{"formula": "sodium magnesium antimonide NaMgSb", "sg": "P4/nmm", "xc": "r2SCAN+rVV10", "bulk-to-shear modulus ratio": 1.65, "longitudinal acoustic velocity [km s⁻¹]": 3.98, "sound velocity v_T (shear mode) [km s⁻¹]": 2.30, "mean sound speed [km s⁻¹]": 2.56, "Θ_D [K]": 253, "minimum lattice contribution to the thermal conductivity [W m-1 K-1]": 0.53}
{"formula": "Au2GeV2Se4", "sg": "P21/c", "xc": "r2SCAN+rVV10", "mean atomic volume [Å³/atom]": 19.4}
{"formula": "strontium platinum gold nitride Sr8PtAu2N", "sg": "P2/m", "xc": "DFT (r2SCAN)", "d_NN(Sr–N) [angstrom]": 2.61, "d_NN(Sr–Pt) [angstrom]": 3.00, "d_NN(Sr–Au) [angstrom]": 3.14}
{"formula": "strontium cobalt hydride Sr2CoH5", "sg": "I4mm", "xc": "r2SCAN shifted to the HSE06 gap", "ordinary refractive index at 589 nm": 1.80, "n (E ∥ c, λ = 589 nm)": 2.24}
{"formula": "TiZrWN3", "sg": "P-6", "xc": "MACE-MPA-0 (machine-learned potential)", "lowest optical phonon frequency at Γ (imaginary shown as negative) [cm⁻¹]": 121.5}
{"formula": "KAuGeS3", "sg": "P21/c", "xc": "r2SCAN+rVV10", "ΔE_f [eV/atom]": -0.71}
{"formula": "TbScO3", "sg": "Pnma", "expt.": "a = 5.723 Å (Pbnm b, on the paper's own axes)", "xc": "BEEF-vdW", "unit-cell parameter a [angstrom]": 5.769, "cell length b [angstrom]": 8.011, "c-axis length [angstrom]": 5.488}
{"formula": "orthorhombic calcium titanate", "sg": "Pnma", "case": "H in an interstitial position", "xc": "r2SCAN with HSE06 band edges", "remark": "By its imaginary polar vibration the perfect crystal would distort at 0 K, and these numbers are for the undistorted form", "(0/+) level relative to the valence band maximum [eV]": 3.92, "(0/+) level's depth below the conduction band minimum [eV]": 0.00}
{"formula": "calcium vanadium oxide CaV2O4", "sg": "C2221", "xc": "r2SCAN+U", "bulk modulus B_0 [GPa]": 183}
{"formula": "Ca2PO3N", "sg": "Pnma", "xc": "hybrid DFT (HSE06)", "computed band gap E_g [eV]": 5.48}
{"formula": "anti-NiAs-type chromium monohydride", "xc": "OFR2", "mean atomic volume [Å³/atom]": 6.5}
{"formula": "CuYSrSe2S", "sg": "Cmcm", "case": "free carriers (electrons)", "xc": "HSE06 with spin–orbit coupling", "maximum power factor per unit relaxation time (PF/τ) at 300 K [×10¹⁰ W/(m K² s)]": 3.3, "maximum power factor per unit relaxation time (PF/τ) at 600 K [×10¹⁰ W/(m K² s)]": 9.4, "maximum power factor per unit relaxation time (PF/τ) at 900 K [×10¹⁰ W/(m K² s)]": 17}
{"formula": "CaNi2Ir3 intermetallic", "sg": "P6/mmm", "xc": "DFT (r2SCAN)", "reflectance dip wavelength [nm]": 600, "reflectance at the local minimum of the reflection spectrum [%]": 64}
{"formula": "CrNi6Al", "sg": "P4/mmm", "xc": "DFT (r2SCAN)", "slope of ln(magnetic moment) vs. ln(volume)": 2.68, "bulk modulus [GPa]": 199}
{"formula": "Zn2Al intermetallic", "sg": "Immm", "xc": "DFT-PBEsol", "ρ_calc [g/cm^3]": 5.822, "average nearest-neighbor distance ⟨d_NN⟩ [angstrom]": 2.711, "unit-cell parameter a [angstrom]": 2.810, "cell length b [angstrom]": 3.931, "c-axis length [angstrom]": 8.146, "Zn-site bond length averaged over the 12 nearest neighbours [angstrom]": 2.768}
{"formula": "Ca2In9Ga intermetallic", "sg": "P4/mmm", "xc": "DFT (r2SCAN)", "spectral width of the indefinite-permittivity range [eV]": 0.00, "mean interband ε″ (800–2500 nm)": 92}
{"formula": "Nb3Ge2", "sg": "P4/mbm", "xc": "r2SCAN+rVV10", "net spin moment [μ_B/atom]": 0.00}
{"formula": "RhTe", "sg": "P21/c", "xc": "DFT (r2SCAN)", "bare Drude plasma energy [eV]": 2.74, "smallest eigenvalue of the unscreened plasma frequency tensor [eV]": 2.38, "lowest plasmon frequency [eV]": 19.66, "absorptance averaged over the solar spectrum in the opaque limit [%]": 46, "daylight transmission at 10 nm thickness [%]": 23, "spectral width of the indefinite-permittivity range [eV]": 0.00}
{"formula": "cesium palladium bromide CsPdBr3", "sg": "C2/m", "xc": "hybrid DFT (HSE06)", "lowest optical phonon frequency at Γ (imaginary shown as negative) [cm⁻¹]": 17.38}
{"formula": "pyrite-type palladium disulfide", "expt.": "PdS2 (Pbca): volume 18.99 Å³/atom (diffraction)", "xc": "MACE-MPA-0 (machine-learned potential)", "mean atomic volume [Å³/atom]": 17.4}
{"formula": "Au4Zn intermetallic", "sg": "I4/mmm", "xc": "DFT-PBEsol", "mean atomic volume [Å³/atom]": 16.3}
{"formula": "Ga4Se3S", "sg": "P63mc", "xc": "r2SCAN+rVV10", "hull distance [meV atom⁻¹]": 8, "atomisation energy per atom [eV/atom]": 3.61, "ρ_calc [g/cm^3]": 4.78}
{"formula": "potassium silver tantalum sulfide K2AgTaS4", "sg": "Fddd", "case": "free carriers (electrons)", "xc": "r2SCAN with spin–orbit coupling", "Seebeck coefficient at 300 K and a carrier concentration of 1e+18 cm⁻³ [μV/K]": -645, "Seebeck coefficient at 300 K and a carrier concentration of 1e+19 cm⁻³ [μV/K]": -447, "Seebeck coefficient at 300 K and a carrier concentration of 1e+20 cm⁻³ [μV/K]": -256, "Seebeck coefficient at 300 K and a carrier concentration of 1e+21 cm⁻³ [μV/K]": -96}
{"formula": "Na3OCl", "sg": "Pm-3m", "case": "vacancy on the O sublattice, in the growth limit that most favours this defect", "xc": "r2SCAN with HSE06 band edges", "remark": "further charges may be stable", "defect formation energy at the valence band maximum (q = +2) [eV]": -3.28, "defect formation energy at the valence band maximum (q = +1) [eV]": -1.44, "defect formation energy at the valence band maximum (q = 0) [eV]": 1.34}